With r2SCANh, we obtain for the manganese zinc fluoride MnZnF₄ (P2₁2₁2) a highest spin moment of any atom of 4.451 μB. Calculations on a sheet of PuCl3 with GGA-PBEsol yield a highest spin moment of any atom of 4.639 μB. Calculations on BeMn3Te4 (P-4m2) with HSE06 hybrid DFT (remark: not the ground state) yield a highest spin moment of any atom of 4.543 μB. Calculations on the magnesium vanadium oxide MgVO₃ (Cmcm) ((100)-plane biaxial strain: -0.8%) with revTPSS yield a highest spin moment of any atom of 0.971 μB. With PBEsol+SOC, we obtain for Eu1 H1 O1 (R3̄m) ((0001)-plane biaxial strain: -1.5%) a highest spin moment of any atom of 6.019 μB and a largest orbital moment magnitude on any atom of 0.853 μB. In the lab, NiTiO3 (R-3) shows an ordered moment of 2.25 μB (powder, for Ni, neutron diffraction). Calculations on ilmenite NiTiO3 (R-3) with mBJ yield a highest spin moment of any atom of 1.788 μB. Measurements on H1 O2 Sr1 V1 (P4/mmm) find an ordered moment of 1.56 μB (for V). With PBEsol+U, we obtain for H1 O2 Sr1 V1 (P4/mmm) a highest spin moment of any atom of 1.819 μB. With r2SCAN+SOC, we obtain for InFeB2O6 (R-3) (remark: not the ground state) a highest spin moment of any atom of 4.190 μB and a largest orbital moment magnitude on any atom of 0.013 μB. When unstrained Ba2ScRuO6 (Fm-3m) is measured, the ordered moment is 2.04 μB (for Ru, 3 K, neutron powder diffraction). Calculations on the barium scandium ruthenium oxide Ba₂ScRuO₆ (R3̄m) (fixed Ba₂LaRuO₆ cell) with GGA-PBEsol (remark: doubtful: differences from other cells or methods may come from unequal k-meshes, smearings or other settings) yield a highest spin moment of any atom of 1.491 μB. With PBE0-1/3, we obtain for the cesium neodymium oxide CsNdO₂ (R3̄m) (at a pressure of 2 GPa) a highest spin moment of any atom of 2.853 μB. Calculations on a (010) slab of scandium vanadium oxide Sc₂V₂O₇ (C2/m) (4.4 Å slab) with HSE06 hybrid DFT yield a highest spin moment of any atom of 0.834 μB. With DFT-LDA, we obtain for the titanium iron germanide TiFe₂Ge (Fm3̄m) (fixed HfFe₂Ge cell) a highest spin moment of any atom of 0.000 μB. With HSE12s, we obtain for the sodium gold cobalt oxide Na₂AuCoO₄ (Cm) ((100)-plane biaxial strain: -0.75%) a highest spin moment of any atom of 1.842 μB, an energy difference ΔE with respect to the unstrained lattice of 0.533 meV/atom and a ⟨σ_∥⟩ (tension positive) of -0.822 GPa. Calculations on SmSF (P4/nmm) (at 4 GPa) with HSE06 hybrid DFT yield a highest spin moment of any atom of 4.919 μB. With LC-ωPBE, we obtain for O (P4₁2₁2) (at a pressure of 2 GPa) a highest spin moment of any atom of 0.825 μB. With r2SCAN meta-GGA, we obtain for PuAl3 (Pm-3m) (+1.5% biaxial strain in the (001) plane) (remark: doubtful: the result may have an error that comes from the set-up or the analysis) a highest spin moment of any atom of 4.939 μB.